Calculated properties

| compound | symmetry | case | method | remark | calculated bandgap energy [eV] | experiment |
|---|---|---|---|---|---|---|
| F2 I1 Tl3 | P21/m | - | HSE06 | - | 3.2 | - |
| C-type Pr2O3 | - | - | r2SCAN | 4f levels left out | 4.1 | Pr2O3 (phase not stated): band gap 3.9 eV |
| Ag1 La2 Pd4 Si3 | P-4m2 | - | r2SCAN | - | 0.0 | - |
| Cs2BaZn2Se4 | C2/m | - | HSE06 | - | 2.7 | - |
| scheelite-type CaWO4 | - | ε_[001] = +3%, uniaxial | evGW0@r²SCAN | - | 6.7 | - |
| F4 Fr5 H1 | I4/m | - | r²SCAN+rVV10 | - | 3.2 | - |
| Co1 P2 | P21/c | - | HSE06 | - | 0.6 | band gap 0.34 eV (powder, temperature dependence of resistivity) |
| MgV4S8 | F-43m | - | HSE06 | - | 1.6 | - |